Measurements on CuAgO2 (R-3m) find a volume of 12.39 Å³/atom (diffraction).
Q: What does r²SCAN+rVV10 give for CuAgO2 (space group C2/m)?
A: The volume per atom is 11.6 Å³ per atom.

Q: What does PBE give for CuAgSb2 (space group P-3m1)?
A: The volume per atom is 22.6 Å³ per atom.

Task: estimate the r2SCAN result for K4Cu2Sb3Te8 (space group C2/m) (no spin).
Answer: volume per atom 33.0 Å³ per atom

In the lab, Ir (Fm-3m) shows a volume of 14.15 Å³/atom (diffraction).
Task: estimate the GFN1-xTB (tight binding) result for iridium.
Answer: volume per atom 15.2 Å³ per atom

Task: estimate the optB86b-vdW result for AlSiTe3 (space group P-31m).
Answer: volume per atom 29.1 Å³ per atom

As measured, unstrained SiC (F-43m) has a volume of 10.35 Å³/atom (diffraction).
Task: estimate the PBEsol result for 3C-SiC (space group F-43m) (+2% uniaxial strain along [110]).
Answer: volume per atom 10.5 Å³ per atom

Task: estimate the r2SCAN result for Ag2CsTeCl (space group I4mm).
Answer: volume per atom 31.6 Å³ per atom

In experiments on Co2ZrSn (Fm-3m), the volume is 15.13 Å³/atom (diffraction).
Q: What does r2SCAN give for Heusler Co2ZrSn (space group Fm-3m)?
A: The volume per atom is 15.3 Å³ per atom.

Q: What does r²SCAN+U give for NiO(OH) (space group Cm)?
A: The volume per atom is 8.2 Å³ per atom.

Q: What does r²SCAN+rVV10 give for defect chalcopyrite zinc gallium sulfide?
A: The volume per atom is 20.6 Å³ per atom.

Q: What does r2SCAN give for magnesium carbodiimide (space group R-3m) (biaxial ε∥ = +2.4%, (0001) plane)?
A: The volume per atom is 11.3 Å³ per atom.

Q: What does r2SCAN give for SnPt3Mg3Sb2 (space group Imm2)?
A: The volume per atom is 20.8 Å³ per atom.